Task: estimate the PET-OMAD-S (machine-learned potential) result for chromatite (calcium chromate) (CaCrO4).
Answer: mean linear thermal expansion coefficient at 300 K 8.864 10⁻⁶/K, thermal expansion coefficient across the c axis at 300 K 4.975 10⁻⁶/K, thermal expansion coefficient along the c axis at 300 K 16.64 10⁻⁶/K, mean Grüneisen parameter at 300 K 0.862, heat capacity at constant pressure at 300 K 111.54 J/(mol K) and entropy at 298.15 K 122.58 J/(mol K)
Experiment gives it a linear thermal expansion coefficient of 20.6 10⁻⁶/K (powder, along c, 298 to 848 K, variable-temperature X-ray diffraction) and a standard entropy of 133.9 J/(mol K) (298 K).

Task: estimate the r²SCAN result for As1 Co1 Mn1 [Pnma, orthorhombic].
Answer: energy above hull 37 meV/atom, cohesive energy 3.90 eV/atom, states at Fermi level 0.26 per eV per atom, unenhanced Sommerfeld coefficient 1.80 mJ/(mol K²) and density 7.87 g/cm³

Task: estimate the r²SCAN result for Na₃NbO₄ (sodium orthoniobate) [C2/m, monoclinic].
Answer: isochoric heat capacity (50 K) 20.8 J/(mol K), isochoric heat capacity (100 K) 68.0 J/(mol K), isochoric heat capacity (200 K) 131.2 J/(mol K), isochoric heat capacity (298 K) 160.0 J/(mol K), isochoric heat capacity (600 K) 188.0 J/(mol K) and isochoric heat capacity (1000 K) 195.2 J/(mol K)

Task: estimate the r²SCAN result for Cu1 Zn2 Zr3 [P4/mmm, tetragonal].
Answer: energy above hull 33 meV/atom, cohesive energy 4.22 eV/atom, states at Fermi level 0.90 per eV per atom, unenhanced Sommerfeld coefficient 12.72 mJ/(mol K²) and density 7.20 g/cm³

Q: What does PBEsol+DMFT give for Co2 Ni3 Pt1 [Amm2, orthorhombic]?
A: The electronic heat capacity coefficient γ is 131.46 mJ/(mol K²).

Task: estimate the r²SCAN result for Co2 Hf3 Rh1 [P4/mmm, tetragonal].
Answer: energy above hull 18 meV/atom, cohesive energy 6.24 eV/atom, states at Fermi level 0.52 per eV per atom, unenhanced Sommerfeld coefficient 7.44 mJ/(mol K²), density 12.78 g/cm³ and formation energy with spin-orbit coupling -0.580 eV/atom

Task: estimate the r²SCAN result for O5 Te1 Zn2 [C2/c, monoclinic].
Answer: vibrational entropy (50 K) 11.2 J/(mol K), vibrational entropy (100 K) 41.6 J/(mol K), vibrational entropy (200 K) 105.6 J/(mol K), vibrational entropy (298 K) 160.8 J/(mol K), vibrational entropy (600 K) 280.0 J/(mol K) and vibrational entropy (1000 K) 376.8 J/(mol K)

Q: What does r²SCAN give for stoichiometric Ag₃Sb?
A: The volume change on forming from the elements is -6.73 %, the heat of formation is 16.92 kJ/mol, the energy above competing phases is 16.8 kJ/mol, the Young's modulus is 53.7 GPa, the bulk modulus is 84 GPa and the shear modulus is 19 GPa.